Computed values

compound & symmetry & case & theory & volume per atom [Å3/atom] & lab value \\
\hline
C$_{26}$H$_{28}$N$_{4}$O$_{2}$ & P2$_{1}$/c, No. 14 & pressure: 0.5 GPa & PET-OMat-S+D3(BJ) (machine-learned potential) & 8.7 & C26H28N4O2 (P21/c) at ambient pressure: volume 9.32 Å³/atom (243 K, diffraction) \\
MgFe2I8 & C2/m & - & r2SCAN+U+rVV10 & 38.5 & - \\
antifluorite Na2Se & Fm-3m & - & LDA & 24.5 & volume 26.31 Å³/atom (diffraction) \\
Y$_{4}$Ir$_{2}$Au & R$\bar{3}$m, No. 166 & - & r2SCAN & 23.3 & - \\
SrLaZnIn & F$\bar{4}$3m, No. 216 & - & r2SCAN & 30.3 & - \\
inverse trirutile Cr$_{2}$WO$_{6}$ & P4$_{2}$/mnm, No. 136 & - & r2SCAN+U & 10.4 & volume 10.28 Å³/atom (diffraction) \\
Sc$_{4}$AgGa$_{12}$ & Im$\bar{3}$m, No. 229 & - & r2SCAN & 17.4 & - \\
ordered Zn$_{0.4}$Cd$_{0.6}$Se$_{0.2}$S$_{0.8}$ & Cm, No. 8 & - & optPBE-vdW & 24.5 & - \\
CaNb$_{2}$O$_{4}$ & Pbcm, No. 57 & - & r2SCAN & 12.6 & volume 12.55 Å³/atom (diffraction) \\
wolframite InTaO4 & P2/c & - & r2SCAN & 12.1 & volume 11.98 Å³/atom (diffraction) \\
CaMgS$_{2}$ & P4/mmm, No. 123 & under biaxial strain of +1.2% in the (001) plane & LDA & 19.9 & - \\
Ta4Mo & R-3m & +2.25% uniaxial strain along [11-20] & HSE06 & 17.6 & - \\
Ca$_{3}$CoC$_{4}$ & C2/m, No. 12 & - & r2SCAN & 15.2 & - \\
CaNi$_{3}$Sn$_{2}$ & P6$_{3}$/mmc, No. 194 & - & r2SCAN & 18.3 & - \\
Mg$_{13}$Al$_{14}$ & Im$\bar{3}$m, No. 229 & - & r2SCAN & 19.0 & - \\
Cr$_{6}$Al$_{2}$GaB$_{6}$ & C2/m, No. 12 & under biaxial strain of +1% in the (100) plane & PBEsol & 9.4 & - \\
HfTaW$_{2}$Si$_{2}$ & Fmm2, No. 42 & - & PET-OMat-S (machine-learned potential) & 15.8 & - \\
CaBr2 & Fm-3m & - & PET-MAD-S 1.6 (machine-learned potential) & 30.2 & CaBr2 (Pnnm): volume 32.74 Å³/atom (diffraction) \\
KRbI2BrCl & P1 & - & r2SCAN & 41.8 & - \\
anorthite (CAS2) & P$\bar{1}$, No. 2 & - & r2SCAN+rVV10 & 12.7 & volume 12.86 Å³/atom (diffraction) \\
MoZn & I4/mmm & - & r2SCAN & 14.8 & - \\
Sc$_{2}$PBrCl & P3m1, No. 156 & - & r2SCAN+rVV10 & 22.2 & - \\
Fe$_{5}$Co & P4/mmm, No. 123 & - & r2SCAN & 11.6 & - \\
AgZnAlO3 & P21 & - & r2SCAN & 12.3 & - \\
Li3Nb2N4 & R-3m & - & r2SCAN & 9.8 & - \\
Mn7LiCu4 & Pmm2 & - & SevenNet-0 (machine-learned potential) & 11.4 & - \\
Bi$_{6}$MoO$_{12}$ & R$\bar{3}$, No. 148 & - & r2SCAN & 15.4 & - \\
ordered Zr$_{0.75}$Ti$_{0.25}$NbO$_{3}$N & Cm, No. 8 & - & HSE06 & 13.1 & - \\
Hf$_{4}$Pd$_{15}$In & P4/mmm, No. 123 & - & r2SCAN & 15.8 & - \\
BiMgTe & R-3m & - & r2SCAN & 35.8 & - \\
SrCo4In2Ge4 & I-42m & - & r2SCAN & 16.6 & - \\
Ce2Fe12Co5 & R-3m & - & r2SCAN & 13.7 & - \\